HSE06 hybrid DFT run on tetragonal TlDyTe4 (space group P4/nbm, no. 125) (remark: 4f levels left out) finished: calculated smallest direct band-gap energy Eg,dir = 1.59 eV, calculated SOC-corrected band gap = 0.44 eV
r2SCANh run on orthorhombic FeOCl (iron oxychloride) (space group Pmmn, no. 59) finished: calculated smallest direct band-gap energy Eg,dir = 2.79 eV
HSE06 hybrid DFT run on monoclinic Ba6Bi2SbN (space group P21/c, no. 14) finished: calculated smallest direct band-gap energy Eg,dir = 1.06 eV, calculated SOC-corrected band gap = 0.86 eV, calculated smallest direct gap including spin–orbit coupling (SOC) = 0.87 eV
HSE06 hybrid DFT run on monoclinic Sr3Pa2MgP6 (space group C2/m, no. 12) finished: calculated smallest direct band-gap energy Eg,dir = 1.50 eV, calculated SOC-corrected band gap = 1.42 eV, calculated smallest direct gap including spin–orbit coupling (SOC) = 1.47 eV
HSE06 hybrid DFT run on K2TlSmI6 (space group R3) (remark: 4f levels left out) finished: calculated smallest direct band-gap energy Eg,dir = 3.86 eV, calculated SOC-corrected band gap = 3.50 eV, calculated smallest direct gap including spin–orbit coupling (SOC) = 3.57 eV
HSE06 hybrid DFT run on CaNb2O3(PO4)2 (space group C2/c) finished: calculated smallest direct band-gap energy Eg,dir = 4.17 eV, calculated SOC-corrected band gap = 4.15 eV
r2SCAN+U run on beta-Sr2CrO4 finished: calculated smallest direct band-gap energy Eg,dir = 1.99 eV; vs observed: Sr2CrO4 (I4/mmm): band gap = 0.3 eV (film, in-plane optical conductivity)
HSE06 hybrid DFT run on Ce8TiS17 (space group C2/m) finished: calculated smallest direct band-gap energy Eg,dir = 0.39 eV
GW (G0W0@r2SCAN) run on trigonal ordered Mg0.5Zn0.5Se (space group P3m1, no. 156) finished: calculated smallest direct band-gap energy Eg,dir = 3.33 eV, QP weight at the VBM = 0.78, spectral weight of the quasiparticle peak at the CBM = 0.81, calculated SOC-corrected band gap = 3.21 eV, calculated smallest direct gap including spin–orbit coupling (SOC) = 3.21 eV
HSE06 hybrid DFT run on tetragonal Ag2CuAsSe4 (space group I-4, no. 82) finished: calculated smallest direct band-gap energy Eg,dir = 0.41 eV, calculated SOC-corrected band gap = 0.35 eV
r2SCAN meta-GGA run on trigonal Na6Hg3F14 (space group P3, no. 143) finished: calculated smallest direct band-gap energy Eg,dir = 0.77 eV, calculated SOC-corrected band gap = 0.68 eV
HSE06 hybrid DFT run on Tl2PuSe3 (space group C2/m) finished: calculated smallest direct band-gap energy Eg,dir = 0.41 eV
HSE06 hybrid DFT run on triclinic Cs2Li2CoO4 (space group P-1, no. 2) finished: calculated smallest direct band-gap energy Eg,dir = 3.25 eV
HSE06 hybrid DFT run on monoclinic AgGeSiP3 (space group Cm, no. 8) finished: calculated smallest direct band-gap energy Eg,dir = 0.39 eV
HSE06 hybrid DFT run on trigonal ordered K1.5Li0.5BeH4 (space group P-3m1, no. 164) finished: calculated smallest direct band-gap energy Eg,dir = 6.24 eV, calculated SOC-corrected band gap = 5.74 eV
HSE06 hybrid DFT run on GdInWO6 (space group Pna21) finished: calculated smallest direct band-gap energy Eg,dir = 4.44 eV